Cd$_3$Li$_2$SiTe$_3$S$_3$ [P1, no. 1] was studied in r2SCAN meta-GGA, where its bulk modulus B equals 35 GPa.
TeSe2 [C2] was studied in r2SCAN+rVV10, where its bulk modulus B equals 22 GPa.
Within r2SCAN meta-GGA, Ga$_3$O$_3$N [P$\bar{6}$, no. 174] is found to have a bulk modulus B of 149 GPa.
Zn$_2$PtSr [Cmcm, no. 63] was studied in r2SCAN meta-GGA, where its bulk modulus B equals 51 GPa.
In$_2$ZnZr [P4/mmm, no. 123] was studied in r2SCAN meta-GGA, where its bulk modulus B equals 94 GPa.
Al$_2$Rh$_4$FeMn [P4/mmm, no. 123] was studied in r2SCAN meta-GGA, where its bulk modulus B equals 210 GPa.
La$_3$NTe [Cmcm, no. 63] was studied in r2SCAN+rVV10, where its bulk modulus B equals 71 GPa.
cobalt sulfate [P3$_1$21, no. 152] was studied in r2SCAN+U, where its bulk modulus B equals 29 GPa.
Within r2SCAN meta-GGA, RuMgO$_4$ [P2/c, no. 13] is found to have a bulk modulus B of 146 GPa.
Within r2SCAN meta-GGA, stannite copper zinc silicon sulfide [I$\bar{4}$2m, no. 121] is found to have a bulk modulus B of 88 GPa.
Al3P2Sb [Imm2] was studied in GGA-PBEsol, where its bulk modulus B equals 73 GPa.
InBPAs [P3m1, no. 156] was studied in PET-OMAD-S (machine-learned potential), where its bulk modulus B equals 78 GPa.
Within r2SCAN+rVV10, GaLaBa$_2$S$_5$ [Cmc2$_1$, no. 36] is found to have a bulk modulus B of 44 GPa.
InTi$_2$N [R3m, no. 160] was studied in r2SCAN meta-GGA, where its bulk modulus B equals 151 GPa.
In$_2$NiGeO$_6$ [P2$_1$/c, no. 14] was studied in r2SCAN+U, where its bulk modulus B equals 193 GPa.
Within r2SCAN meta-GGA, Ag$_2$Ti$_3$ [I4/mmm, no. 139] is found to have a bulk modulus B of 121 GPa.
Within r2SCAN meta-GGA, Ga$_2$PtNiTi$_2$ [P$\bar{6}$m2, no. 187] is found to have a bulk modulus B of 162 GPa.
MgPb3S2Se2 [R-3m] was studied in PET-OMAD-S (machine-learned potential), where its bulk modulus B equals 55 GPa.
Within r2SCAN+U, CoRhTeO6 [P-31c] is found to have a bulk modulus B of 149 GPa.
Within r2SCAN+U, ilmenite-type manganese titanate is found to have a bulk modulus B of 176 GPa. When it is measured, the bulk modulus is 170 GPa.
Within r2SCAN meta-GGA, YLaO$_2$ [R$\bar{3}$m, no. 166] is found to have a bulk modulus B of 99 GPa.
Within r2SCAN meta-GGA, Cu$_2$Y$_2$Ge$_3$ [Cmcm, no. 63] is found to have a bulk modulus B of 100 GPa.
Within PET-OMat-S (machine-learned potential), C40 tantalum digermanide is found to have a bulk modulus B of 152 GPa.
Sc$_5$Te$_8$ [C2/m, no. 12] was studied in r2SCAN+rVV10, where its bulk modulus B equals 39 GPa.